DFT results

CrVW2O8 (Cmmm, orthorhombic) was studied in r2SCAN+U, where its volume equals 10.8 Å³ per atom.
Within LAK, RuPt (P-6m2) is found to have a volume of 15.1 Å³ per atom.
Within r2SCAN+rVV10, Ba4Ga4SnSe12 (P-421c) is found to have a volume of 28.8 Å³ per atom. Experimentally, it has a volume of 28.69 Å³/atom (153 K, diffraction).
ordered Si0.375Ge0.625 (R3m, rhombohedral) ((0001) in-plane biaxial strain of +1.5%) was studied in DFT (r2SCAN), where its volume equals 22.3 Å³ per atom.
Within DFT (r2SCAN), LuNb2Al4 (I4/mmm, tetragonal) ((001) in-plane biaxial strain of +2%) is found to have a volume of 18.6 Å³ per atom.
YCo4Ga (F-43m) was studied in SevenNet-0 (machine-learned potential), where its volume equals 13.8 Å³ per atom.
Within DFT (r2SCAN), Nb4Zn (C2/m, monoclinic) is found to have a volume of 17.4 Å³ per atom.
Within DFT (r2SCAN), HfRu6Ga5 (Cmmm, orthorhombic) is found to have a volume of 14.0 Å³ per atom.
Within PBE0, CaMn2O4 (Pbcm) is found to have a volume of 10.9 Å³ per atom. When it is measured, the volume is 10.84 Å³/atom (280 K, diffraction).
KLiWO4 (I-4) was studied in DFT (PBEsol), where its volume equals 17.1 Å³ per atom.
Within DFT (r2SCAN), Sc2ZrNi9 (R-3m, rhombohedral) is found to have a volume of 12.9 Å³ per atom.
Within rVV10, carbon diselenide (P4_2/mnm, tetragonal) (at a pressure of 1 GPa) is found to have a volume of 26.8 Å³ per atom.
Within DFT (r2SCAN), MgBeSi2P4 (I-4, tetragonal) is found to have a volume of 18.8 Å³ per atom.
Within DFT (PBEsol), Ba2HfSe4 (P2_1/m, monoclinic) is found to have a volume of 32.0 Å³ per atom.
MgS (P42/mnm) was studied in PET-OMat-S (machine-learned potential), where its volume equals 24.1 Å³ per atom. When MgS (Fm-3m) is measured, the volume is 17.61 Å³/atom (diffraction).
WRh2Ni (Amm2, orthorhombic) was studied in PET-OMat-S (machine-learned potential), where its volume equals 13.6 Å³ per atom.